Formula & Space group & Case & Method & Cell volume per atom [Å^3/atom] & experiment \\
\hline
tetragonal ZrNBr & P4/nmm, no. 129 & - & r2SCAN+rVV10 & 19.2 & ZrNBr (Pmmn): volume 21.37 Å³/atom (diffraction) \\
cubic KTaO3 & - & - & GGA-PBEsol & 12.7 & volume 12.69 Å³/atom (298 K, diffraction) \\
orthorhombic Al3InP2Sb2 & Fmm2, no. 42 & - & PET-MAD-S 1.6 (machine-learned potential) & 25.9 & - \\
rhombohedral Hf4N3 & R-3m, no. 166 & - & r²SCAN & 13.2 & - \\
K3TlF6 & Pn-3 & - & r²SCAN & 18.9 & K3TlF6 (Fd-3): volume 17.80 Å³/atom (diffraction) \\
hexagonal WC & - & - & r²SCAN & 10.4 & volume 10.38 Å³/atom (diffraction) \\
hexagonal ThPtGe & P63mc, no. 186 & - & GGA-PBE & 22.0 & - \\
monoclinic CuAl5 & P2/m, no. 10 & - & MACE-MPA-0 (machine-learned potential) & 15.5 & - \\
orthorhombic RhOCl & Pmmn, no. 59 & - & r2SCAN+rVV10 & 16.1 & - \\
Ti2CdSi & P4/mmm & - & r²SCAN & 16.4 & - \\
orthorhombic ZrAs2 & Pnma, no. 62 & - & GGA-PBE & 19.4 & volume 18.87 Å³/atom (diffraction) \\
NaInPb2 & P4/mmm & - & r²SCAN & 27.9 & - \\
PdPt2Si6 & I4/mmm & - & r²SCAN & 15.9 & - \\
trigonal GaBPSb & P3m1, no. 156 & - & MACE-MPA-0+D3(BJ) (machine-learned potential) & 19.3 & - \\
cubic LuPd2Sb & Fm-3m, no. 225 & - & PET-OMAD-S (machine-learned potential) & 18.4 & - \\
tetragonal SrCoSi & P4/nmm, no. 129 & - & r²SCAN & 22.9 & - \\
orthorhombic TaON & Pca21, no. 29 & - & HSE & 10.3 & TaON (P21/c): volume 10.66 Å³/atom (diffraction) \\
trigonal LaCuCdAs2 & P3m1, no. 156 & - & r²SCAN & 23.3 & - \\
h-BN-type ZnO & - & - & r²SCAN & 11.3 & ZnO (P63mc): volume 11.80 Å³/atom (diffraction) \\
La2Si6O15 & R-3c & - & r²SCAN & 13.6 & - \\
hcp Mg & P63/mmc & at 2 GPa & LAK & 21.3 & Mg (P63/mmc) at ambient pressure: volume 23.24 Å³/atom (diffraction) \\
cubic BeAlNi2 & Fm-3m, no. 225 & - & PET-OMAD-S (machine-learned potential) & 10.3 & - \\
hexagonal ScMg & P-6m2, no. 187 & - & GGA-PBE & 24.1 & - \\
fluorite-type PtGa2 & Fm-3m, no. 225 & - & GGA-PBE & 18.2 & volume 17.21 Å³/atom (diffraction) \\